DFT results

* VW₇ (space group P4/mmm): MS2 density of states within about 0.2 eV of the Fermi level 0.383 states/eV per atom
* Al₂SiO (space group I4̄2d), electrons in the conduction band: HSE06 + spin-orbit coupling Seebeck coefficient at 600 K (doping 1e+18 per cm³) 20 μV/K, Seebeck coefficient at 600 K (doping 1e+19 per cm³) 15 μV/K, Seebeck coefficient at 600 K (doping 1e+20 per cm³) -39 μV/K
* AgAuGa₂Te₄ (space group I4̄): r2SCAN+rVV10 vibrational free energy (50 K) 19 meV/atom, vibrational free energy (100 K) 11 meV/atom, vibrational free energy (200 K) -19 meV/atom, vibrational free energy (298 K) -61 meV/atom, vibrational free energy (600 K) -233 meV/atom, vibrational free energy (1000 K) -522 meV/atom
* Ba(PF6)Cl (space group R3m): HSE06 calculated band gap 7.03 eV
* ZnIn₂Se₂S₂ (space group P1), at 300 kelvin: r2SCAN+rVV10 cubic forces at classical thermal displacements percent of harmonic 19, four phonon percent of heat carrying phonons scattering 9, tunnelling percent of conductivity 1
* a-ZrO₂-BaO (molar ratio 56:44): r2SCAN+rVV10 (remark: a learned potential made the glass) density 5.28 g/cm³
* Rb2CuScCl6 (space group Fm-3m): r2SCAN+rVV10 band centre from the valence band top (filled shells, Cl 3p) -3.81 eV
* Ba₆SrZr(BO₃)₆ (space group R3̄), (022̄1) surface, terminated by 2 O, with B beneath, from the bulk band edges: r²SCAN surface electron affinity 1.13 eV
* CsHgNpTe₃ (space group Cmcm): r2SCAN+rVV10 net magnetic moment 0.67 μB/atom
* BaSF (space group C2/m): r²SCAN volume 22.8 Å³/atom; vs experiment: volume = 22.68 Å³/atom (293 K, diffraction)
* HfPtPd₂ (space group P4/mmm): PET-OMAD-S (machine-learned potential) formation energy -0.98 eV/atom
* Sc₆HfZr₅ (space group C2/m): r²SCAN reflectance (450 nm) 50 %, reflectance (550 nm) 51 %, reflectance (633 nm) 59 %, reflectance (650 nm) 60 %
* NaBa3Os2O9 (space group P63/mmc): r²SCAN nearest neighbours (Os–O) 1.87 Å, nearest neighbours (Na–O) 2.25 Å, nearest neighbours (Ba–O) 2.92 Å
* SrTiSi₂O₇ (space group Cmcm), positive charge carriers (holes): HSE06 + spin-orbit coupling Seebeck coefficient at 300 K (doping 1e+18 per cm³) 658 μV/K, Seebeck coefficient at 300 K (doping 1e+19 per cm³) 459 μV/K, Seebeck coefficient at 300 K (doping 1e+20 per cm³) 261 μV/K, Seebeck coefficient at 300 K (doping 1e+21 per cm³) 75 μV/K
* Ti₄Fe₂Pd₃Sn₄ (space group P4₂/nmc), double counting: fixed, bands: r2scan, kelvin: 600: r2SCAN+DMFT at 600 K with a fixed double counting, paramagnetic paramagnet's gap by DMFT 0.0 eV, paramagnet's largest lasting local moment along one axis by DMFT 0.61 μB, largest instantaneous local moment along one axis by DMFT 1.83 μB
* ReTeS (space group F4̄3m): r2SCAN + spin-orbit coupling (remark: The undoped crystal's own electrons and holes change the coefficient by 10 μV/K or more up to 10¹⁹ per cm³ at 300 K, up to 10¹⁹ at 600 K and up to 10²⁰ at 900 K, and the second set's often at heavier doping and lower temperature too. Those values hang on the gap, and on giving electrons and holes the same relaxation time. r2SCAN usually makes a gap too narrow. HSE06 gives these bands a gap of 0.43 eV) undoped conductivity over relaxation time (300 K) 0.20 ×10¹⁸ per Ω m s, undoped conductivity over relaxation time (600 K) 1.8 ×10¹⁸ per Ω m s, undoped conductivity over relaxation time (900 K) 5.1 ×10¹⁸ per Ω m s
* WAlB (space group Cmcm), (110) surface, ending in half a plane of Al over B: r²SCAN work function 4.57 eV
* Bi₂CuScS₅ (space group Cmc2₁): r2SCAN + spin-orbit coupling (remark: The undoped crystal's own electrons and holes change the coefficient by 10 μV/K or more up to 10¹⁸ per cm³ at 600 K and up to 10¹⁹ at 900 K, and the second set's often at heavier doping and lower temperature too. Those values, of which some even have their sign reversed, hang on the gap, and on giving electrons and holes the same relaxation time. r2SCAN usually makes a gap too narrow) undoped conductivity over relaxation time (a, 600 K) 0.0080 ×10¹⁸ per Ω m s, undoped conductivity over relaxation time (a, 900 K) 0.16 ×10¹⁸ per Ω m s, undoped conductivity over relaxation time (b, 600 K) 0.0027 ×10¹⁸ per Ω m s, undoped conductivity over relaxation time (b, 900 K) 0.055 ×10¹⁸ per Ω m s, undoped conductivity over relaxation time (c, 600 K) 0.0028 ×10¹⁸ per Ω m s, undoped conductivity over relaxation time (c, 900 K) 0.049 ×10¹⁸ per Ω m s
* BaAl₂Te₄ (space group P4/nbm): r2SCAN+rVV10 nearest neighbours (Al–Te) 2.63 Å, nearest neighbours (Ba–Te) 3.60 Å
* MnNi₃Se₂S₂ (space group Cmm2): r²SCAN volume 17.7 Å³/atom
* mullite-type LaMn₂O₅: r2SCAN+U formation energy -2.63 eV/atom
* Sc₄Ru₂CuSn (space group R3̄m): r²SCAN nearest neighbours (Sc–Cu) 2.69 Å, nearest neighbours (Sc–Ru) 2.76 Å, nearest neighbours (Sc–Sn) 2.91 Å
* CrVW₂O₈ (space group Cmmm): r2SCAN+U field gradient Vzz (Cr) -2.60 ×10²¹ V/m², field gradient's asymmetry (Cr) 0.75, quadrupole coupling size (Cr) 9.44 MHz, highest NQR line (Cr) 5.14 MHz, field gradient Vzz (V) -7.92 ×10²¹ V/m², field gradient's asymmetry (V) 0.72
* CsRuO3 (space group P21/c): GGA-PBEsol (remark: not the ground state) shear modulus (Hill average) 9.41 GPa, Young's modulus (Hill average) 24.80 GPa, Poisson's ratio (Hill average) 0.318, longitudinal speed of sound in a polycrystal 2.760 km/s, transverse speed of sound in a polycrystal 1.427 km/s, elastic Debye temperature 174.5 K
* VMoSiGe3 (space group Cm): r2SCAN+SOC formation energy -0.15 eV/atom
* Au7Co (space group Fm-3m): r²SCAN (remark: not the ground state) net magnetic moment 0.26 μB/atom
* RbGaP₂ (space group P2₁): HSE06 calculated band gap 2.36 eV
* VS2 (space group P63/mmc): HSE06 calculated band gap 0.00 eV
* MgInGa₄ (space group Immm): r²SCAN electrons per atom (filled shells, In 5s) 1.3, band centre from the Fermi level (filled shells, In 5s) -4.23 eV, electrons per atom (filled shells, In 5p) 1.4, band centre from the Fermi level (filled shells, In 5p) -4.44 eV, electrons per atom (filled shells, Ga 4s) 1.2, band centre from the Fermi level (filled shells, Ga 4s) -6.24 eV
* Sn2Cd2S3Se (space group P4/mmm): HSE06 (remark: doubtful: it includes the strain energy of another functional's geometry) formation energy -0.43 eV/atom
* (NH₄)₂Mn₃(P₂O₇)₂·2H₂O (space group P2₁/c): r2SCAN+U+rVV10 nearest neighbours (H–O) 0.98 Å, nearest neighbours (N–H) 1.02 Å, nearest neighbours (P–O) 1.51 Å, nearest neighbours (Mn–O) 2.10 Å
* ordered Sr₀.₅Ca₀.₅Ag₂In (space group R3̄m): r²SCAN (remark: metallic, and in good metals electrons carry most of the heat) bulk over shear modulus 1.82, longitudinal sound speed 3.05 km/s, transverse sound speed 1.72 km/s, mean sound speed 1.91 km/s, Debye temperature 197 K, minimum lattice thermal conductivity 0.43 W/(m K)